DFT results

Ba3Fe2O5Te(001) surface [P4/mmm], top layer half a layer of Te, then Ba / DFT-r2SCAN / surface energy: 0.64 J/m²
cation-ordered rock-salt Li3NbO4 / DFT-HSE06 / atomic volume: 9.2 Å³ per atom [measured: volume = 9.30 Å³/atom (295 K, diffraction)]
CoRhTe4 [P2/m] / r2SCAN+rVV10 / elastic stiffness C44: 34.7 GPa / elastic stiffness C55: 17.1 GPa / elastic stiffness C66: 19.9 GPa / elastic stiffness C15: -0.9 GPa / elastic stiffness C25: -9.5 GPa / elastic stiffness C35: 9.0 GPa
TmTaO4 [P2/c] / r2SCAN+rVV10 / modulus of rigidity (G): 81 GPa / modulus of elasticity in tension: 209 GPa